{"compound": "ordered Hf₀.₇₅Zr₀.₂₅O₂", "space_group": "#121", "system": "300 K", "method": "r2SCAN", "lattice thermal conductivity [W/(m K)]": 3.2, "isotopically pure lattice thermal conductivity [W/(m K)]": 3.2, "lattice thermal conductivity in 100 nm grains [W/(m K)]": 3.1, "lattice thermal diffusivity [mm²/s]": 1.1, "isochoric heat capacity [MJ/(m³ K)]": 2.82, "heat capacity weighted anharmonic linewidth percent of frequency": 7.3}
{"compound": "magnesite (MgCO3)", "space_group": "R-3c", "system": "+0.75% biaxial strain in the (0001) plane", "lab value": "unstrained MgCO3 (R-3c): volume = 9.32 Å³/atom (diffraction)", "method": "PBEsol", "volume [Å³ per atom]": 9}
{"compound": "C₁₆H₁₁Cl₄CsO₆", "space_group": "#2", "system": "electron transport", "method": "HSE06 + spin-orbit coupling", "Seebeck coefficient at 600 K (doping 1e+18 per cm³) [μV/K]": -719, "Seebeck coefficient at 600 K (doping 1e+19 per cm³) [μV/K]": -520, "Seebeck coefficient at 600 K (doping 1e+20 per cm³) [μV/K]": -323, "Seebeck coefficient at 600 K (doping 1e+21 per cm³) [μV/K]": -130}
{"compound": "Pd₇AuGe₂", "space_group": "#139", "method": "r2SCAN", "bulk modulus [GPa]": 162}
{"compound": "ordered Cs₀.₅K₀.₅TlF₂", "space_group": "#10", "method": "r2SCAN", "hole mass (along b) [m_e]": 1.7, "hole mass (along [10−1]) [m_e]": 2.9, "hole mass (at 2° from [101]) [m_e]": 9.3}
{"compound": "Ba₂GeS₃", "space_group": "#15", "system": "using the Sr₂GeS₃ cell parameters", "method": "rSCAN", "onset of strong absorption (10 per μm) [eV]": 2.628, "reflectance at 589 nm [%]": 24.94, "refractive index at 589 nm": 2.995, "extinction coefficient at 589 nm": 0.001, "refractive index at 193 nm": 1.684, "extinction coefficient at 193 nm": 1.342}
{"compound": "monoclinic Lu₂O₃", "space_group": "#12", "lab value": "Lu2O3 (Mn2O3 type, Ia-3): longitudinal speed of sound = 5.073 km/s (polycrystal, 293 K, 96% dense, resonance), transverse speed of sound = 2.772 km/s (polycrystal, 293 K, 96% dense, resonance), Debye temperature = 376.1 K (polycrystal, 293 K, from elastic constants, 96% dense)", "method": "r2SCAN", "bulk over shear modulus": 2.21, "longitudinal sound speed [km/s]": 5.16, "transverse sound speed [km/s]": 2.74, "mean sound speed [km/s]": 3.07, "Debye temperature [K]": 390, "minimum lattice thermal conductivity [W/(m K)]": 1.1}
{"compound": "Ca2Co2GeN", "space_group": "Immm", "method": "r2SCAN", "log moment slope with log volume": 2.55, "hydrostatic bulk modulus [GPa]": 77.1}
{"compound": "Hf2Ti5In5", "space_group": "C2/m", "method": "r2SCAN", "mean Bader charge (Hf) [e]": 0.68, "mean Bader charge (Ti) [e]": 0.72, "mean Bader charge (In) [e]": -0.99}
{"compound": "C₂N₂Te₃", "space_group": "#62", "system": "biaxial ε∥ = +1.2%, (100) plane", "method": "r2SCAN+D3(BJ)", "calculated band gap [eV]": 1.8}
{"compound": "Li3PmHo2S6", "space_group": "C2/m", "method": "r2SCAN", "mean Bader charge (Li) [e]": 0.91, "mean Bader charge (Pm) [e]": 1.94, "mean Bader charge (Ho) [e]": 1.95, "mean Bader charge (S) [e]": -1.43}
{"compound": "GePN₃", "space_group": "#4", "method": "HSE06", "calculated band gap [eV]": 5.5}
{"compound": "Zr₂Ti₃In₃", "space_group": "#71", "method": "r2SCAN", "bulk modulus [GPa]": 97}
{"compound": "(001)-oriented V₄AgS₈ surface", "space_group": "#119", "system": "film 4.8 angstroms in thickness", "method": "HSE06", "remark": "doubtful", "calculated band gap [eV]": 0.7}
{"compound": "MnF₃·3H₂O", "space_group": "#14", "method": "r2SCAN+U+rVV10", "other spins edge below the valence band top [eV]": 1.52, "other spins edge above the conduction band bottom [eV]": 1.96}
{"compound": "K₃Y(BO₃)₂", "space_group": "#58", "system": "electron transport", "method": "HSE06 + spin-orbit coupling", "highest power factor over relaxation time (300 K) [×10¹⁰ W/(m K² s)]": 3.2, "highest power factor over relaxation time (600 K) [×10¹⁰ W/(m K² s)]": 8.9, "highest power factor over relaxation time (900 K) [×10¹⁰ W/(m K² s)]": 16}